Q: What does PBE give for LiGa2 (space group Fm-3m) (on the lattice of AuGa2)?
A: The density of states within about 0.2 eV of the Fermi level is 0.438 states/eV per atom, the mean Fermi velocity is 11.00 10⁵ m/s, the elastic constant C11 is 21.83 GPa, the elastic constant C12 is 20.86 GPa and the elastic constant C44 is -2.84 GPa.

Q: What does PBEsol give for Rb2ClI (space group R-3m)?
A: The lowest optical phonon at the zone centre (negative if imaginary) is 62.95 cm⁻¹.

Q: What does MACE-MPA-0+D3(BJ) (machine-learned potential) give for a two-dimensional structure of TeSeO6 (space group C2) (2 layers)?
A: The cleavage energy is 0.14 J/m2.

Q: What does r²SCAN give for fluorite-type LaH2 (+0.5% biaxial strain in the (001) plane)?
A: The phonon-limited resistivity at 300 K is 21.9 μΩ cm.
When unstrained LaH2 (Fm-3m) is measured, the resistivity is 30 μΩ cm (295 K).

Q: What does r2SCAN+rVV10 give for barium scandium protactinium oxide (Ba2ScPaO6) (space group Fm-3m) (remark: without LO-TO splitting)?
A: The highest zone-center phonon frequency is 787 cm-1.

Task: estimate the r2SCAN+rVV10 result for ZrO(CO3) (space group Amm2).
Answer: density 4.76 g/cm³, energy above competing phases 145 meV/atom and cohesive energy 6.63 eV/atom

Task: estimate the PBEsol result for hcp Zn (space group P63/mmc) (-1.2% biaxial strain in the (0001) plane).
Answer: strain normal to the (0001) plane 0.650 %

Task: estimate the r²SCAN result for calcium magnesium selenide (Ca5MgSe) (space group R3m).
Answer: volume 36.6 Å³/atom

Task: estimate the r2SCAN+rVV10 result for lithium copper selenide (LiCu3Se3) (space group R-3m).
Answer: density 5.75 g/cm³, energy above competing phases 14 meV/atom, cohesive energy 3.59 eV/atom and states at Fermi level 0.42 per eV per atom

Q: What does PBE give for Ca2OsH6 (space group Fm-3m)?
A: The density is 4.83 g/cm³, the energy above competing phases is -221 meV/atom and the cohesive energy is 3.47 eV/atom.

Q: What does r²SCAN give for ScFe4P12 (space group Im-3)?
A: The shear modulus is 119 GPa and the Young's modulus is 289 GPa.

Task: estimate the r²SCAN result for strontium gold silicide (SrAu2Si2) (space group I4/mmm).
Answer: net magnetic moment 0.00 μB/atom

Task: estimate the r²SCAN result for 1T-TiLiS2 (remark: doubtful).
Answer: phonon-limited resistivity at 300 K 131.8 μΩ cm

Task: estimate the r2SCAN+rVV10 result for thallium tantalum sulfide (TlTaS3) (space group Pnma).
Answer: calculated band gap 0.55 eV
In experiments on it, the band gap is 0.78 eV (chain structure of edge-sharing double octahedra, powder, optical measurement).

Task: estimate the PBEsol result for beryllium aluminum carbide (BeAl2C2) (space group P-3m1) (remark: without LO-TO splitting).
Answer: highest zone-center phonon frequency 705 cm-1

Task: estimate the G0W0 with the Bethe-Salpeter equation (from r2SCAN) result for cesium aluminum molybdenum oxide (CsAlMo2O8) (space group P-3m1).
Answer: calculated optical gap by G0W0 and the Bethe-Salpeter equation 4.46 eV, energy of the lowest direct exciton by G0W0 and the Bethe-Salpeter equation 4.46 eV and calculated binding energy of the exciton that the optical gap counts 2.39 eV